- AlZr3C2 MAX phase: DFT (PBEsol) mean linear thermal expansion coefficient at 300 K (full QHA, PBEsol) 6.9 ×10⁻⁶ K⁻¹, PBEsol percentage of the other modes' thermal expansion cancelled at 300 K by phonons that stiffen on expansion 0.0 %; vs expt.: linear thermal expansion coefficient = 9.5 10⁻⁶/K (polycrystal, along c, 298 to 673 K, variable-temperature XRD)
- SnZr7 [P-6m2, No. 187]: DFT (PBEsol) mean linear thermal expansion coefficient at 300 K (full QHA, PBEsol) 8.2 ×10⁻⁶ K⁻¹, PBEsol percentage of the other modes' thermal expansion cancelled at 300 K by phonons that stiffen on expansion 1 %
- Ni2LaP2 [I4/mmm, No. 139]: DFT (PBEsol) mean linear thermal expansion coefficient at 300 K (full QHA, PBEsol) 17.3 ×10⁻⁶ K⁻¹, PBEsol percentage of the other modes' thermal expansion cancelled at 300 K by phonons that stiffen on expansion 0.0 %
- AsTe [Fm-3m, No. 225]: PBEsol, fully quasi-harmonic mean linear thermal expansion coefficient at 300 K (full QHA, PBEsol) 23.7 ×10⁻⁶ K⁻¹
- rock-salt ZrAs: PBEsol, fully quasi-harmonic mean linear thermal expansion coefficient at 300 K (full QHA, PBEsol) 10.9 ×10⁻⁶ K⁻¹
- Al3Fe [P42/mnm, No. 136]: DFT (PBEsol) mean linear thermal expansion coefficient at 300 K (full QHA, PBEsol) 7.4 ×10⁻⁶ K⁻¹, PBEsol percentage of the other modes' thermal expansion cancelled at 300 K by phonons that stiffen on expansion 4 %; vs expt.: Al3Fe (C2/m): linear thermal expansion coefficient = 15.2 10⁻⁶/K (300 to 900 K)
- Ca2RuH6 [Fm-3m]: PBEsol, fully quasi-harmonic mean linear thermal expansion coefficient at 300 K (full QHA, PBEsol) 19.6 ×10⁻⁶ K⁻¹
- Ga4YbLi [P-6m2, No. 187]: DFT (PBEsol) mean linear thermal expansion coefficient at 300 K (full QHA, PBEsol) 18.5 ×10⁻⁶ K⁻¹, PBEsol percentage of the other modes' thermal expansion cancelled at 300 K by phonons that stiffen on expansion 0.0 %
- B20 CoSi [P213, No. 198]: DFT (PBEsol) mean linear thermal expansion coefficient at 300 K (full QHA, PBEsol) 9.1 ×10⁻⁶ K⁻¹, PBEsol share of the thermal expansion from γ > 0 modes offset by γ < 0 modes at 300 K 0.0 %; vs expt.: linear thermal expansion coefficient = 9.8 10⁻⁶/K (300 K, dilatometry)
- NaSbTe2 [R-3m]: PBEsol, fully quasi-harmonic mean linear thermal expansion coefficient at 300 K (full QHA, PBEsol) 26.5 ×10⁻⁶ K⁻¹
- LaRhGeSi [Cmcm]: PBEsol, fully quasi-harmonic mean linear thermal expansion coefficient at 300 K (full QHA, PBEsol) 9.6 ×10⁻⁶ K⁻¹
- CrV2BC2 [Cmcm, No. 63]: PBEsol, fully quasi-harmonic mean linear thermal expansion coefficient at 300 K (full QHA, PBEsol) 6.0 ×10⁻⁶ K⁻¹
- HgZr2N [P63/mmc, No. 194]: PBEsol, fully quasi-harmonic mean linear thermal expansion coefficient at 300 K (full QHA, PBEsol) 7.9 ×10⁻⁶ K⁻¹
- MgZn12 [I4/mmm]: DFT (PBEsol) mean linear thermal expansion coefficient at 300 K (full QHA, PBEsol) 33.7 ×10⁻⁶ K⁻¹, PBEsol percentage of the other modes' thermal expansion cancelled at 300 K by phonons that stiffen on expansion 0.0 %, squared average CLTE at 300 K multiplied by the bulk modulus at 0 K (DFT-PBEsol) 58.3 J/(m³ K²)
- PbGa2Mg5 [I4/mcm, No. 140]: DFT (PBEsol) mean linear thermal expansion coefficient at 300 K (full QHA, PBEsol) 22.8 ×10⁻⁶ K⁻¹, PBEsol percentage of the other modes' thermal expansion cancelled at 300 K by phonons that stiffen on expansion 0.0 %, adiabatic temperature rise per unit pressure at 300 K (PBEsol) 9.9 K/GPa
- Al2Ga3SiSb4 [P1, No. 1]: DFT (PBEsol) mean linear thermal expansion coefficient at 300 K (full QHA, PBEsol) 5.3 ×10⁻⁶ K⁻¹, PBEsol percentage of the other modes' thermal expansion cancelled at 300 K by phonons that stiffen on expansion 35 %
- SrHfB2O6 [R-3, No. 148]: PBEsol, fully quasi-harmonic mean linear thermal expansion coefficient at 300 K (full QHA, PBEsol) 5.2 ×10⁻⁶ K⁻¹
- AlCeSi2 [P-3m1, No. 164]: PBEsol, fully quasi-harmonic mean linear thermal expansion coefficient at 300 K (full QHA, PBEsol) 11.1 ×10⁻⁶ K⁻¹
- InDy3N [Pm-3m, No. 221]: DFT (PBEsol) mean linear thermal expansion coefficient at 300 K (full QHA, PBEsol) 8.9 ×10⁻⁶ K⁻¹, PBEsol share of the thermal expansion from γ > 0 modes offset by γ < 0 modes at 300 K 0.0 %
- otavite (CdCO3) [R-3c]: DFT (PBEsol) mean linear thermal expansion coefficient at 300 K (full QHA, PBEsol) 8.6 ×10⁻⁶ K⁻¹, PBEsol share of the thermal expansion from γ > 0 modes offset by γ < 0 modes at 300 K 6 %; vs expt.: linear thermal expansion coefficient = -5.6 10⁻⁶/K (otavite, along a, 293 to 593 K)
- Ti3Mo2Ga3H [P63/mcm]: DFT (PBEsol) mean linear thermal expansion coefficient at 300 K (full QHA, PBEsol) 12.8 ×10⁻⁶ K⁻¹, PBEsol percentage of the other modes' thermal expansion cancelled at 300 K by phonons that stiffen on expansion 0.0 %
- GaNdSb2 [C2221, No. 20]: DFT (PBEsol) mean linear thermal expansion coefficient at 300 K (full QHA, PBEsol) 13.1 ×10⁻⁶ K⁻¹, PBEsol share of the thermal expansion from γ > 0 modes offset by γ < 0 modes at 300 K 1 %
- PaSmC2 [R-3m, No. 166]: DFT (PBEsol) mean linear thermal expansion coefficient at 300 K (full QHA, PBEsol) 7.0 ×10⁻⁶ K⁻¹, PBEsol percentage of the other modes' thermal expansion cancelled at 300 K by phonons that stiffen on expansion 0.0 %, absolute value of the average CLTE at 300 K, calculated with PBEsol 6.8 ×10⁻⁶ K⁻¹
- Gd3B2N3 [Cmmm, No. 65]: DFT (PBEsol) mean linear thermal expansion coefficient at 300 K (full QHA, PBEsol) 8.4 ×10⁻⁶ K⁻¹, PBEsol percentage of the other modes' thermal expansion cancelled at 300 K by phonons that stiffen on expansion 0.0 %
- ordered Rb0.5Na0.5BeF3 [P21, No. 4]: PBEsol, fully quasi-harmonic mean linear thermal expansion coefficient at 300 K (full QHA, PBEsol) 31.7 ×10⁻⁶ K⁻¹
- NiMnGdB6 [Imm2, No. 44]: DFT (PBEsol) mean linear thermal expansion coefficient at 300 K (full QHA, PBEsol) 6.7 ×10⁻⁶ K⁻¹, PBEsol share of the thermal expansion from γ > 0 modes offset by γ < 0 modes at 300 K 0.0 %
- ZnCa [Pm-3m, No. 221]: DFT (PBEsol) mean linear thermal expansion coefficient at 300 K (full QHA, PBEsol) 23.9 ×10⁻⁶ K⁻¹, PBEsol percentage of the other modes' thermal expansion cancelled at 300 K by phonons that stiffen on expansion 0.0 %, absolute value of the thermal pressure coefficient at 300 K (PBEsol) 2.35 MPa/K
- PbYb2 [P63/mmc, No. 194]: DFT (PBEsol) mean linear thermal expansion coefficient at 300 K (full QHA, PBEsol) 22.9 ×10⁻⁶ K⁻¹, PBEsol percentage of the other modes' thermal expansion cancelled at 300 K by phonons that stiffen on expansion 0.0 %, adiabatic temperature rise per unit pressure at 300 K (PBEsol) 11.8 K/GPa
- NbSiSb [P4/nmm, No. 129]: PBEsol, fully quasi-harmonic mean linear thermal expansion coefficient at 300 K (full QHA, PBEsol) 8.1 ×10⁻⁶ K⁻¹
- Tl2Pd3Se2 [R-3m, No. 166]: PBEsol, fully quasi-harmonic mean linear thermal expansion coefficient at 300 K (full QHA, PBEsol) 25.0 ×10⁻⁶ K⁻¹
- MoAsP [Cmc21, No. 36]: PBEsol, fully quasi-harmonic mean linear thermal expansion coefficient at 300 K (full QHA, PBEsol) 6.5 ×10⁻⁶ K⁻¹